## cubic NiSi2 (Fm-3m), uniaxially strained by +1% along [110]
PBEsol+DMFT results
highest long-lived on-site d-electron moment in the paramagnetic (PM) phase: 0.040 μB
largest instantaneous d-shell moment m_inst: 0.974 μB
effective mass enhancement: 1.062

## Cu2MnGeS4 (I-42m), -1% biaxial strain in the (001) plane
DFT (PBEsol) results
D(E) averaged from about 0.2 eV below to about 0.2 eV above EF: 0.126 states/eV per atom
spin polarization near the Fermi level: 17.41 %
largest single-site spin moment (m_max): 3.927 μB
elastic strain energy: 1.171 meV/atom
average in-plane stress (tensile positive): -0.931 GPa
measured: unstrained Cu2MnGeS4 (Pmn21): ordered moment 4.3 μB (for Mn, neutron diffraction)

## Rb2Ga2SiGe (P-6m2), +3% biaxial strain in the (0001) plane
BEEF-vdW results
lowest ω_opt(Γ) (< 0 if imaginary): 47.35 cm-1

## rhombohedral Ca4GeN8Sn3 (R-3m), neutral Ca_i, supercell of 32 atoms
hybrid DFT (HSE06) results
calculated largest Eg near the Fermi energy: 1.400 eV
calculated E_gap (HOMO-LUMO): 1.400 eV

## monoclinic Na3O4Ru (C2/m)
hybrid DFT (HSE06) results
calculated band gap: 2.6 eV

## tetragonal Al4AsP3 (P-4m2), (001)-plane biaxial strain: -1%
DFT (r2SCAN) results
lowest ω_opt(Γ) (< 0 if imaginary): 101.8 cm-1

## Cs3V2Cl9 (P63/mmc)
hybrid DFT (HSE06) results
magnitude of the largest V magnetic moment within atomic spheres: 1.71 μB

## hafnium oxide with a crystalline YZrN2 overlayer
DFT (r2SCAN) results
remark: a learned potential made the glass
vacuum work function of the separated metal slab: 2.318 eV
unrelaxed work of separation: 2.350 J m-2

## amorphous Si89Ba11 oxide
r²SCAN+rVV10 results
remark: a learned potential made the glass; this method failed its lab check; its conductivities tend to be low
600 K thermal conductivity by the Allen-Feldman (AF) method: 0.982 W/(m·K)

## La2Pd2Cu15 (R-3m)
DFT (r2SCAN) results
average net Bader charge per La atom: 1.55 e
average net Bader charge per Pd atom: -0.43 e
average net Bader charge per Cu atom: -0.15 e

## Ba2SiAsP (Pmmn)
r²SCAN+rVV10 results
ΔHf: -1.0 eV/atom

## orthorhombic TiW3 (Immm), keeping the TiCr3 lattice
DFT (PBEsol) results
lowest ω_opt(Γ) (< 0 if imaginary): 189.8 cm-1

## trigonal AlGa5In2N8 (P3m1)
DFT-LDA results
remark: doubtful: it includes the strain energy of another functional's geometry
ΔHf: -0.8 eV/atom

## CsSrIrH6 (F-43m)
HSE06+BSE results
photon energy of the first optically allowed exciton resonance: 3.393 eV
real part of the complex refractive index at 589 nm with excitonic effects: 2.098

## orthorhombic AgTe3TlU (Cmcm)
hybrid DFT (HSE06) results
calculated band gap: 1.4 eV

## triclinic KMgH9C2O10 (P-1), neutral V_H (site 4 of 5), 46-atom supercell, referenced to the pure elements
DFT (PBEsol) results
defect formation enthalpy ΔHf: 3.4 eV

## monoclinic Co2In5Sc4 (P2/m)
DFT (r2SCAN) results
per-atom electron population of the occupied Sc(3d) states: 1.9
centroid of the occupied Sc 3d PDOS (EF = 0): -1.72 eV
per-atom electron population of the occupied Co(3d) states: 7.8
centroid of the occupied Co 3d PDOS (EF = 0): -2.05 eV
per-atom electron population of the occupied In(5s) states: 1.2
centroid of the occupied In 5s PDOS (EF = 0): -5.67 eV

## h-BN (P6_3/mmc), V_B-V_N associate
hybrid DFT (HSE06) results
remark: the host may rearrange around v_B–v_N(-2); v_B can rearrange into a lower defect
binding energy Eb (energy cost of separating the pair) for V_B′′ + V_N^× → (V_B-V_N)′′: 5.76 eV

## rhombohedral Bi3Se4 (R-3m), (0001)-plane biaxial strain: -3%
r²SCAN+D3(BJ) results
strain perpendicular to the (0001) plane: 4.737 %

## trigonal CN2V6 (P312)
hybrid DFT (HSE06) results
calculated band gap: 0.0 eV

## monoclinic Ba3LaSr2Te6 (C2/m)
r²SCAN+rVV10 results
elastic modulus c11: 88.7 GPa
elastic modulus c12: 11.3 GPa
elastic modulus c13: 14.4 GPa
elastic modulus c22: 65.4 GPa
elastic modulus c23: 37.5 GPa
elastic modulus c33: 62.3 GPa

## monoclinic HfNbS8Sn2 (C2/m)
PET-OMAD-S (machine-learned potential) results
ΔHf: -0.8 eV/atom

## orthorhombic CoNbO8Sr4 (Cmmm)
r²SCAN+SOC results
spin splitting of the valence band: 0.00 meV
VB spin-splitting coefficient α: 0.00 eV Å
conduction band spin-splitting energy: 0.00 meV
linear spin-splitting coefficient of the conduction band: 0.00 eV Å

## monoclinic LiNa4O8V3 (C2/m)
r²SCAN+U results
m*_DOS (electrons): 14 m₀
effective density of states at the conduction band edge at 300 K: 1.3e+21 cm^-3
splitting between the lowest CB and the next like-spin CB: 0.12 eV
effective mass of a hole (m*h): 3.3 m₀
density-of-states mass md* for holes: 5.1 m₀
VB effective density of states at 300 K: 2.9e+20 cm^-3

## trigonal AgPt2Se3 (P-3m1)
Boltzmann equation in r²SCAN results
r2SCAN BTE coherent share of κ_lat at 300 K: 7.30 %
κph anisotropy ratio (max/min, 300 K, r2SCAN-BTE): 3.96
lattice thermal conductivity along the least conductive direction at 300 K (BTE, r2SCAN): 0.70 W/(m·K)
average relative linewidth ⟨Γ/ω⟩ at 300 K from the r2SCAN phonon Boltzmann equation: 1.49 %
average κL at 300 K (BTE, r2SCAN): 2.08 W/(m·K)
direction-averaged κL (r2SCAN, 300 K, 20 nm grains): 1.14 W/(m·K)

## Hf0.48Zr0.31Al0.21O1.7N0.13 glass
r²SCAN+rVV10 results
remark: a learned potential made the glass
density: 7.24 g/cm^3

## monoclinic BrF4FeHg (C2/m)
r²SCAN+U+rVV10 results
energy above the convex hull: 133 meV/atom
density: 5.21 g/cm^3
formation enthalpy with spin-orbit coupling: -1.835 eV/atom

## monoclinic Au2PtSn8 (C2/m)
DFT (r2SCAN) results
Pt 5d PDOS at EF (states/eV/Pt atom): 0.15
Au 5d PDOS at EF (states/eV/Au atom): 0.060
Sn 5s PDOS at EF (states/eV/Sn atom): 0.059
Sn 5p PDOS at EF (states/eV/Sn atom): 0.42

## tetragonal MoNiO6Sr2 (I4/m), neutral V_Sr, strontium-rich environment
r²SCAN+U results
net magnetic moment change Δμ: 0.0 μB

## monoclinic AlCs3Ge2O7 (C2/c), absolute temperature 300 K
DFT (r2SCAN) results
phonon frequency at 50% of cumulative κ_lat (grain size 100 nm): 37 cm-1
phonon frequency at 90% of cumulative κ_lat (grain size 100 nm): 362 cm-1

## tetragonal Ge2Rh2Yb (I4/mmm)
DFT (r2SCAN) results
DOS at EF with SOC: 1.03 per eV per atom

## hexagonal BeIr (P-6m2)
DFT (r2SCAN) results
mean atomic volume: 11 Å³ per atom